Simulation summary

compound, space group, system, functional, remark, result, lab value
Ba₂CuWO₆, I4/mmm, -, r²SCAN, -, AFM–PM transition temperature TN 48 K; TMF 101 K; Curie-Weiss temperature θCW -97 K; energy width of the spin-wave spectrum 57 meV; spin-wave velocity along the fastest direction 47 km s⁻¹, "Ba2CuWO6 (I4/m): Néel temperature = 28 K (by muon spin rotation, on a powder)"
C₈H₈Ag₂N₆O₇S, Cc, -, r2SCAN+rVV10, -, convex hull distance ΔE_hull 498 meV per atom; atomization energy per atom 4.48 eV per atom; theoretical density 2.58 g/cm^3, -
Ti₁₁O₁₈, P1, -, r2SCAN+U, -, convex hull distance ΔE_hull 37 meV per atom; theoretical density 4.25 g/cm^3, -
NiTi, P21/m, "(001) surface, 18.6 Å film", r²SCAN, -, workfunction 3.99 eV, -
Cs3CaCd2F9, P-3m1, -, r²SCAN, -, convex hull distance ΔE_hull 0.0 meV per atom; atomization energy per atom 4.01 eV per atom; theoretical density 5.11 g/cm^3, -
ScSnSe₃, Cmc2₁, -, r2SCAN+rVV10, -, dNN(Sc–Se) 2.66 Å; dNN(Sn–Se) 2.66 Å, -
La2ZrS5, Pnma, electrons, HSE06 + spin-orbit coupling, -, maximum power factor divided by relaxation time at 300 K 3.3 ×10¹⁰ W/(m K² s); maximum power factor divided by relaxation time at 600 K 9.7 ×10¹⁰ W/(m K² s); maximum power factor divided by relaxation time at 900 K 16 ×10¹⁰ W/(m K² s), -
ScNiRhAl, F-43m, -, r²SCAN, -, interband ε2 at 0.5 eV 30; interband ε2 at 0.75 eV 13; interband ε2 at 1 eV 23; interband ε2 at 1.25 eV 17; interband ε2 at 1.5 eV 18; interband ε2 at 2 eV 8.0, -
TiN(100)/KN₃(001) interface, -, -, r2SCAN+rVV10, this method failed a lab check: work of separation, work of separation W_sep 0.41 J/m2, -
HfNbMn₄Al₂(110) surface, P4/mmm, -, r²SCAN, -, γ_surf 1.86 J/m2, -
weberite-type La₃NbO₇, Pnma, 300 K, r²SCAN, -, "κ_lat (a axis) 2.3 W/(m·K); κ_lat (b axis) 1.7 W/(m·K); κL,c 1.4 W/(m·K)", -
AgZn₃InS₅, P1, "zinc vacancy, Wyckoff 1a (0.5, 0.34, 0.01), at the chemical potential limit that most favors the defect", r2SCAN with HSE06 band edges, further charges may be stable, ΔHf (EF = E_VBM + Eg/2) 1.19 eV, -
Cu₂CdSiTe₂S₂, C2, conduction electrons, HSE06 + spin-orbit coupling, -, thermopower S with 1e+18 carriers/cm³ at 300 K -270 uV/K; thermopower S with 1e+19 carriers/cm³ at 300 K -104 uV/K; thermopower S with 1e+20 carriers/cm³ at 300 K -58 uV/K, -
MnCoPd2Ni2, P2/m, -, BLYP, -, magnetic moment per atom 1.15 Bohr magnetons per atom, -
ZnCdSn₂P₃As, P1, -, HSE, -, calculated VBM–CBM gap 1.13 eV, -
Cu2In, Fd-3m, -, HSE, -, D(E) averaged from about 0.2 eV below to about 0.2 eV above EF 0.178 states/eV per atom, -
LaAcBe₂O₅, Cc, -, "r2SCAN, of the electrons alone, at long wavelengths", -, Δn 0.058; refractive index (RI) 2.030, -
HfTiSe4, C2/m, -, rVV10, -, lowest zone-centre optic mode frequency (negative when imaginary) -94.87 cm⁻¹, -
rock-salt CaTe, Fm-3m, -, r2SCAN+rVV10, -, Ca-projected ⟨ωph⟩ 160 cm⁻¹; Te-projected ⟨ωph⟩ 93 cm⁻¹, -
CoRh₄Ge₂, R-3m, -, r²SCAN, -, Co-3d N(EF) per eV per Co atom 0.51; Rh-4d N(EF) per eV per Rh atom 0.33; Ge-4s N(EF) per eV per Ge atom 0.037; Ge-4p N(EF) per eV per Ge atom 0.16, -
Ga₂O₃(100) (β-gallia type)–Ni(001) interface, -, -, r2SCAN+rVV10, this method failed a lab check: a work of adhesion's change between two substrates, work of separation W_sep 1.15 J/m2; work of adhesion (lesser of the work of separation and twice the metal surface energy) 1.15 J/m2; wetting angle 127 deg, -
Co₆Ge₂P, P-62m, -, r²SCAN, -, interband ε2 at 0.5 eV 22; interband ε2 at 0.75 eV 38; interband ε2 at 1 eV 44; interband ε2 at 1.25 eV 42; interband ε2 at 1.5 eV 37; interband ε2 at 2 eV 23, -
SiGe(001)–PdGe interface, -, -, r²SCAN, -, interfacial energy γ 0.94 J/m2, -
Ba₃SrCa₂Te₆, C2/m, positive charge carriers (holes), HSE06 + spin-orbit coupling, -, maximum power factor divided by relaxation time at 300 K 5.3 ×10¹⁰ W/(m K² s); maximum power factor divided by relaxation time at 600 K 15 ×10¹⁰ W/(m K² s); maximum power factor divided by relaxation time at 900 K 25 ×10¹⁰ W/(m K² s), -
GaGeP, P3m1, +4.5% shear strain between [0001] and [11-20], HSE, without LO-TO splitting, highest optical phonon frequency at Γ 384 cm⁻¹, -
RuPtAs₆, C2/m, -, r²SCAN, -, D(EF) with spin-orbit interaction 0.005 per eV per atom, -
NaSb₅O₈, P-1, -, r²SCAN, -, calculated VBM–CBM gap 3.05 eV, -
AgAuScInO₄, R3m, -, HSE, -, "calculated smallest direct band-gap energy Eg,dir 2.80 eV; calculated band gap including spin-orbit coupling 1.06 eV", -
Pt₅ZnAs, P4/mmm, "aluminum dopant on an arsenic site, 1 in every 4 substituted", r²SCAN, -, "unit-cell edge length a 3.915 Å; c-axis lattice parameter 7.138 Å; doped-site bond distance d_avg, averaged over the 8 nearest neighbours 2.511 Å; atomic volume change ΔΩ/Ω0 -0.204 %", -
Pd₂AgAu, P2/m, -, DFT-LDA, -, formation energy per atom -0.07 eV per atom, -
Rb₄CdZnSn₂, C2/m, -, optB86b-vdW, doubtful: it includes the strain energy of another functional's geometry, formation energy per atom -0.23 eV per atom, -
LaRhGa₂, Cmcm, -, r²SCAN, -, resistivity–mean free path product along the worst axis 17.7 ×10⁻¹⁶ Ω m², -